First-principles data

compound & space group & case & method & remark & result & measured \\
\hline
potassium hexaboride & Pm3̄m, No. 221 & - & r2SCAN & - & ΔHf -0.08 eV/atom & - \\
Sc₂CrB₆ & Pbam, No. 55 & - & r2SCAN & - & Vzz at the Cr nucleus -2.91 ×10²¹ V/m²; electric field gradient asymmetry η at the chromium nucleus 0.64; unsigned quadrupole coupling constant (QCC) of Cr 10.5 MHz; max. NQR freq. (Cr) 5.62 MHz & - \\
KHgScF₆ & P3̄1c, No. 163 & - & r2SCAN shifted to the HSE06 gap & - & static refractive index n(0) 1.48; electronic part of the relative permittivity (εel) 2.19; n at 589 nm 1.49; birefringence Δn at long wavelengths 0.044; birefringence at 589 nm 0.047; Vd 57 & - \\
PbCrTcO₆ & P312, No. 149 & - & r2SCAN & - & ab-plane effective electron mass 9.5 m₀; electron mass parallel to the c-axis 1.4 m₀ & - \\
LaMgRh2Si2 & P-3m1 & - & r2SCAN & - & resistivity–mean free path product along the worst axis 17.5 ×10⁻¹⁶ Ω m² & - \\
Sr5Ca & P-62m & - & PET-OMAD-S (machine-learned potential) & - & elastic stiffness c44 6.24 GPa; isotropic Poisson ratio (VRH) 0.280; longitudinal sound velocity vl (polycrystalline) 2.828 km s⁻¹; polycrystalline shear wave velocity 1.563 km s⁻¹; Debye temperature ΘD from the average sound velocity 140.7 K & - \\
RbIrCdIn₂ & P4/mmm, No. 123 & - & r2SCAN & - & mean Bader charge on rubidium atoms 0.72 e; mean Bader charge on iridium atoms -1.38 e; mean Bader charge on cadmium atoms 0.12 e; mean Bader charge on indium atoms 0.27 e & - \\
BaSr₂RuO₅ & Immm, No. 71 & - & r2SCAN & - & magnetic moment 0.00 μB per atom & - \\
Ag₂Cu₂O₃ & I4₁/amd, No. 141 & - & r2SCAN & - & nearest-neighbour bond length d(Cu–O) 1.90 Å; nearest-neighbour bond length d(Ag–O) 2.08 Å & - \\
MoTaAlC & P-6m2 & - & SCAN+rVV10 & doubtful: it includes the strain energy of another functional's geometry & ΔHf -0.35 eV/atom & - \\
BaCuInF₇ & C2/c, No. 15 & - & HSE06 & - & calculated band gap 5.25 eV & - \\
Heusler Rh2MnSn & Fm-3m & (110) surface, ending in Rh2MnSn over Rh2MnSn & r2SCAN & - & site-projected magnetic moment of the outermost Rh atoms 0.25 Bohr magnetons; site-projected magnetic moment of the outermost Mn atoms 4.23 Bohr magnetons & - \\
amorphous Zr-Nb (46 at.% Nb, balance Zr) & - & - & r2SCAN & a learned potential made the glass; some cells are partly ordered; this method failed its lab check & κ_tot at 600 K 12.5 W/(m K) & - \\
HgZnSn₂Sb₄ & I4̄, No. 82 & (101) face & RPBE & - & surface energy 0.25 J m⁻² & - \\
wurtzite GaN & P63mc & - & r2SCAN & - & elastic stiffness C11 363 GPa; elastic stiffness C12 133 GPa; elastic stiffness C13 95.0 GPa; elastic stiffness C33 401 GPa; elastic stiffness C44 98.0 GPa & C11 = 391 GPa (wurtzite), C12 = 145 GPa (wurtzite, single crystal, bulk), C13 = 92 GPa (wurtzite, single crystal, 303 K, resonant ultrasound spectroscopy with laser-Doppler interferometry), C33 = 398 GPa (wurtzite, single crystal, bulk), C44 = 105 GPa (single crystal, 300 K) \\
Tl2CrUCl8 & P-1 & - & r2SCAN+U+rVV10 & - & NV (300 K) 8.5e+20 cm^-3; separation of the two highest valence bands in the VBM spin channel 0.13 eV; energy distance to the opposite-spin VBM 1.27 eV & - \\
Ta3V2B6 & Cmmm & - & r2SCAN & - & ΔHf -0.86 eV/atom & - \\
BaCaSb & P4/nmm, No. 129 & - & r2SCAN+rVV10 & metallic, and in good metals electrons carry most of the heat & Pugh's ratio B/G 1.57; longitudinal sound velocity vL 3.55 km s⁻¹; transverse wave speed cT 2.09 km s⁻¹; average elastic wave velocity vm 2.31 km s⁻¹; T_Debye 207 K; glass limit of κ_lat 0.39 W/(m K) & - \\
Ba₂Ca₈ZnCd & I4/mmm, No. 139 & - & PBEsol & - & bulk elastic modulus 19 GPa & - \\
Sr₂CuAu₂ & C2/m, No. 12 & - & r2SCAN & - & unscreened Drude plasma energy 3.45 eV; minimum principal-axis bare plasma energy ħω_p,min 2.96 eV; energy of the lowest plasmon mode 8.04 eV; negative of the ratio of the real to the imaginary part of the permittivity at 633 nm 0.57; solar-weighted absorptance of an optically thick sample 42 %; luminous transmittance T_lum for a 10 nm thin film 43 % & - \\
Cs₃Pu₂Br₉ & P3̄m1, No. 164 & - & r2SCAN+U & - & E_hull 24 meV per atom; density 4.74 g/cm3 & - \\
Sr2CaSnTe2Se2 & P2/m & - & r2SCAN & - & lattice parameter a 7.792 Å; lattice constant b 4.500 Å; unit-cell edge length c 7.824 Å; density 4.800 g/cm3; nearest-neighbor distance averaged over all atoms 3.155 Å; interaxial angle β in the conventional cell 109.6 degrees & - \\
MnTiMoO₆ & P4₂nm, No. 102 & - & r2SCAN & - & T_Curie 335 K; magnetic ordering temperature in the mean-field approximation 561 K; Weiss temperature 102 K; width of the magnon spectrum 506 meV; spin-wave stiffness constant D 157 meV Å²; micromagnetic exchange constant 3.3 pJ/m & - \\
Sr₄MnRuO₈ & P4/mmm, No. 123 & - & r2SCAN+U & - & volume dependence of the magnetic moment, ∂ln m/∂ln V 0.71; bulk modulus (K) 136 GPa & - \\